{"compound": "GaIn2P3", "space_group": "P3m1", "method": "PBEsol", "lowest zone-centre optic mode frequency (negative when imaginary) [cm⁻¹]": 46.78, "average κL at 300 K [W/(m K)]": 33.69, "κL perpendicular to c at 300 K [W/(m K)]": 34.86, "lattice thermal conductivity in the c direction at 300 K [W/(m K)]": 31.36, "Tr(κL)/3 at 300 K with zero isotopic mass variance [W/(m K)]": 34.21}
{"compound": "Cs2In2Br5Cl", "space_group": "I4mm", "method": "r2SCAN+rVV10", "V/N [Å3/atom]": 36.2}
{"compound": "zirconium chloronitride", "space_group": "R-3m", "system": "at 4.5 GPa", "method": "PBE+D3(BJ)", "volumetric strain [%]": -6.805}
{"compound": "lutetium orthotantalate", "space_group": "P2_1", "method": "WC", "electron effective mass m* [mₑ]": 1.83}
{"compound": "CaZnO2", "space_group": "P4/mmm", "method": "HSE06", "theoretical minimum direct band gap [eV]": 1.06, "mass density [g/cm^3]": 4.62}
{"compound": "As2Te2S", "space_group": "R-3m", "method": "r2SCAN+D4", "remark": "without LO-TO splitting", "highest phonon wavenumber at q = 0 (without LO–TO splitting) [cm⁻¹]": 235}
{"compound": "2H-vanadium(IV) telluride", "system": "nanosheet, 4-layer", "method": "LDA", "remark": "doubtful: it includes the strain energy of another functional's geometry", "cleaving energy [J m-2]": 0.33}
{"compound": "BiFeO3", "space_group": "Cc", "method": "r2SCAN", "V/N [Å3/atom]": 13.5, "observed": "BiFeO3 (R3c): volume 12.46 Å³/atom (298 K, diffraction)"}
{"compound": "GaAs–GaSb alloy (50% GaSb) doped with Be to 10^19.65 cm⁻³ and grown at 700 °C at anion share 0.73", "method": "r2SCAN", "log10 of the hole concentration in cm⁻³": 19.65, "acceptor energy level [eV]": 0.0151, "thermodynamic supersaturation [eV]": -0.431}
{"compound": "phenakite (beryllium orthosilicate)", "system": "neutral Si vacancy (VSi)", "method": "r2SCAN", "total magnetic moment difference (cell with one vacancy minus perfect cell) [Bohr magnetons]": 0.00}
{"compound": "LiRhTl2", "space_group": "Cmcm", "method": "r2SCAN", "mass density [g/cm^3]": 10.77, "E_hull (compound itself excluded from the hull) [meV atom⁻¹]": 64, "E_coh [eV per atom]": 2.89, "DOS at EF [per eV per atom]": 0.43}
{"compound": "silicon(IV) sulfide", "space_group": "Pmna", "method": "r2SCAN", "ε_elec from r2SCAN": 4.06}
{"compound": "NaAlGe", "space_group": "P4/nmm", "method": "PBEsol", "V/N [Å3/atom]": 21.1, "observed": "volume 21.46 Å³/atom (diffraction)"}
{"compound": "Mn2FePt4Ga", "space_group": "I4/mmm", "method": "r2SCAN", "formation energy from the elements [eV per atom]": -0.64}
{"compound": "Zn2SSe", "space_group": "P3m1", "method": "PBEsol", "remark": "without LO-TO splitting", "highest phonon wavenumber at q = 0 (without LO–TO splitting) [cm⁻¹]": 302}
{"compound": "SrS2", "space_group": "I4/mcm", "method": "r2SCAN+rVV10", "mass density [g/cm^3]": 3.55, "E_hull (compound itself excluded from the hull) [meV atom⁻¹]": 4, "E_coh [eV per atom]": 4.35}
{"compound": "RbRh2Te2", "space_group": "I4/mmm", "method": "r2SCAN+rVV10", "mass density [g/cm^3]": 7.07, "E_coh [eV per atom]": 4.01, "DOS at EF [per eV per atom]": 0.765}
{"compound": "TiV2B6", "space_group": "R-3m", "method": "PET-OMAD-S (machine-learned potential)", "bulk modulus B0 [GPa]": 252}
{"compound": "KCuH4", "space_group": "I4/mcm", "method": "r2SCAN", "mass density [g/cm^3]": 2.15, "E_coh [eV per atom]": 2.30}
{"compound": "ThSnF8", "space_group": "Pmm2", "method": "r2SCAN+rVV10", "formation energy from the elements [eV per atom]": -3.47}
{"compound": "Ca3C3Cl2", "space_group": "C2/m", "method": "r2SCAN+rVV10", "mass density [g/cm^3]": 2.53, "E_hull (compound itself excluded from the hull) [meV atom⁻¹]": 78, "E_coh [eV per atom]": 5.26}
{"compound": "HfTaNb4", "space_group": "P2/m", "method": "isotropic Eliashberg theory in PBEsol", "superconducting critical temperature Tc from the isotropic Eliashberg equations [K]": 11.6}
{"compound": "1T-HfSe2", "space_group": "P-3m1", "method": "r2SCAN+D4", "exfoliation energy (E_exf) [meV/Å²]": 13.7}
{"compound": "NaCo3CrS5", "space_group": "R3m", "method": "r2SCAN", "site magnetic moment (max.) [Bohr magnetons]": 2.78, "magnetization [T]": 0.00, "energy gain of the FM state over the most stable alternative spin configuration [meV per magnetic atom]": -127}